Laboratory data

In the laboratory, C11H6ClO3P (P-1, Z = 2, 143 K, diffraction) shows a unit cell volume of 505 Å³. In the laboratory, UAlCo (P-62m, 9 atoms per cell) shows a unit cell volume of 153.5 Å³.